Task: estimate the HSE06 result for monoclinic CoBaF4 [Cc, no. 9].
Answer: theoretical lowest direct bandgap 5.14 eV

Task: estimate the HSE06 result for tetragonal Bi2AcO4Br [P4/mmm, no. 123].
Answer: theoretical lowest direct bandgap 2.81 eV, theoretical electronic band gap Eg with SOC included 1.77 eV and theoretical direct band gap with SOC 2.44 eV

Experimentally, MoWSe2S2 (alloy, P63/mmc) has an optical gap of 1.74 eV (nanostructure, UV-Vis absorbance).
Q: What does HSE06 give for trigonal MoWSe2S2 [P3m1, no. 156]?
A: The theoretical lowest direct bandgap is 0.91 eV, the theoretical electronic band gap Eg with SOC included is 0.61 eV and the theoretical direct band gap with SOC is 0.61 eV.

Q: What does HSE06 give for trigonal Mg18LuLiSe16S4 [P3m1, no. 156]?
A: The theoretical lowest direct bandgap is 1.47 eV.

Task: estimate the HSE06 result for Ba2YbOsO6 [Fm-3m].
Answer: theoretical lowest direct bandgap 2.15 eV

Q: What does GW (G0W0 from r2SCAN) give for monoclinic TiGa4O8 [C2/m, no. 12]?
A: The theoretical lowest direct bandgap is 4.84 eV, the quasiparticle renormalization factor Z at the VBM is 0.75, the renormalisation factor Z at the conduction-band minimum is 0.75, the theoretical electronic band gap Eg with SOC included is 4.82 eV and the theoretical direct band gap with SOC is 4.84 eV.

Task: estimate the r2SCAN result for Cs4CaMg3F12 [R-3m].
Answer: theoretical lowest direct bandgap 7.98 eV

Task: estimate the HSEsol result for Tl2Ge2O7 [P21/c].
Answer: theoretical lowest direct bandgap 2.54 eV, theoretical electronic band gap Eg with SOC included 2.16 eV, calculated density 7.54 g/cc and signed distance to the hull of all other phases (positive above) 30 meV atom⁻¹